DFT results

Calculations on Ba₂Fe₂O₅ [R-3m] with r2SCAN meta-GGA yield a magnetic moment per atom of 0.00 μ_B/atom.
Calculations on RbHgScTe3 [Cmcm] with r2SCAN meta-GGA yield a magnetic moment per atom of 0.00 μ_B/atom.
Calculations on YMn₆AlSi₅ [P4mm] with r2SCAN meta-GGA (remark: the magnetic order is undecided) yield a magnetic moment per atom of 0.35 μ_B/atom.
Calculations on SrGaGeH [P3m1] with HSE06 hybrid DFT yield a magnetic moment per atom of 0.00 μ_B/atom.
With DFT (PBE), we obtain for KCu₂Au₄ [P4/mmm] a magnetic moment per atom of 0.00 μ_B/atom.
Calculations on Hf₂Zr₃Si₅ [Cmcm] with r2SCAN meta-GGA yield a magnetic moment per atom of 0.00 μ_B/atom.
With DFT (PBE), we obtain for Mg₅(BO₃)₂I₄ [P2] a magnetic moment per atom of 0.00 μ_B/atom.
Calculations on VBO₃ [Pnma] with DFT (PBE) yield a magnetic moment per atom of 0.40 μ_B/atom. When VBO3 (R-3c) is measured, the saturation moment per atom is 0.362 μB (single crystal, static magnetisation).
With r2SCAN meta-GGA, we obtain for Ca₂LaRuO₆ [Cmc2₁] (remark: the magnetic order is undecided) a magnetic moment per atom of 0.10 μ_B/atom.
Calculations on SrNiCuSi [R3m] with DFT (PBEsol) yield a magnetic moment per atom of 0.00 μ_B/atom.